DFT results

NaMnI4 (C2/m) by r2SCAN+U+rVV10 → volume 34.8 Å³ per atom
HoCoGe2 (Cmcm), (110) surface, ending in Ho over Ge by r²SCAN → work function 3.55 eV
W₃FeB₃ (Cmcm, no. 63) by r²SCAN → resistivity times mean free path along worst axis 16.3 ×10⁻¹⁶ Ω m², spin polarisation of current -16 %
NaGaO2 (Pna21) by r²SCAN → volume 13.1 Å³ per atom [observed: volume 13.12 Å³/atom (diffraction)]
CdZn3Se4 (P-43m), interstitial Zn by HSE06 (remark: further charges may be stable) → transition level above valence band (+2/+1) 2.02 eV, transition level below conduction band (+2/+1) 0.07 eV, transition level above valence band (+1/0) 2.08 eV, transition level below conduction band (+1/0) 0.02 eV
Au3Ag (Cmmm) by HSE12s → volume 17.6 Å³ per atom
TlF(100) on a Bi₂MoO₆(120) substrate by r2SCAN+rVV10 with HSE06 band edges → valence offset (film less substrate) 1.00 eV, conduction offset (film less substrate) 1.45 eV
Ti8Al4CO3 (P-3m1), (0001) surface, ending in Ti over C by r²SCAN → work function 4.69 eV
barium tetragermanate (BaGe₄O₉) (P321, no. 150), (10-11) face, top layer a half layer of O, then Ge₂O₃ by r²SCAN → work function 6.31 eV
K2MgSi3O8 (P1) by r²SCAN → electron density of states mass 0.49 m_e, effective density of conduction states at 300 K 8.7e+18 per cm³, distance to the next conduction band 2.85 eV, hole mass 24 m_e, hole density of states mass 22 m_e, effective density of valence states at 300 K 2.5e+21 per cm³
La₂AgBi (P4/mmm, no. 123) by r2SCAN+rVV10 → volume 29.8 Å³ per atom
Y₈Ge₃PSe₃ (R-3m, no. 166) by r2SCAN+rVV10 → volume 25.7 Å³ per atom
Hf₄IrGa₃ (Pmm2, no. 25) by r²SCAN → bulk modulus 146 GPa
HfTi₂PtN (P4/mmm, no. 123) by r²SCAN → permittivity at 633 nm (ε1) 1.5, permittivity at 633 nm (ε2) 18
LaCoSb₂ (P4/nmm, no. 129) by r2SCAN+DMFT at 600 K with a fixed double counting → magnetic ions' share of the states at the poorer edge of the gap by DMFT, taken as 0 if there is no gap or a wide band sets it 0.00 %
Sr₇W₄O₁₉ (C2/m, no. 12) by HSE06 → computed least direct gap 4.24 eV, computed band gap with spin-orbit coupling 4.19 eV, computed least direct gap with spin-orbit coupling 4.20 eV
L10 MnRh by r2SCAN, from the Fermi surface → mean plasma frequency 4.22 eV
bismuth scandate (BiScO₃) (P2₁/c, no. 14) by r²SCAN → shear modulus 47.9 GPa, Young's modulus 120 GPa, Poisson ratio 0.26, density 7.16 g/cm³, hydrostatic bulk modulus 80.1 GPa, universal anisotropy index 0.67
TlTaWO₆ (Ima2, no. 46) by HSE06 → computed least direct gap 4.71 eV, computed band gap with spin-orbit coupling 4.56 eV
RbTl(SeH)₂ (I4/m, no. 87) by r2SCAN+rVV10 → hole mass (in the ab plane) 0.70 m_e, hole mass (along c) 0.96 m_e
Ba₃Rh₂Au₂ (C2/m, no. 12) by r²SCAN → elastic constant (C46) -1.1 GPa
Fe6In2SnPb3 (Imm2), at 3 GPa by r²SCAN (remark: not the ground state) → volume 18.8 Å³ per atom
amorphous Hf77Al23 oxide by r2SCAN+rVV10 (remark: a learned potential made the glass) → density 8.328 g/cm³, Young's modulus 152.609 GPa, mean coordination of the cations 6.081, mean bond length 2.064 Å, formation energy -3.611 eV/atom
NaRhS2 (P-3m1) by PBEsol → energy of formation -0.82 eV per atom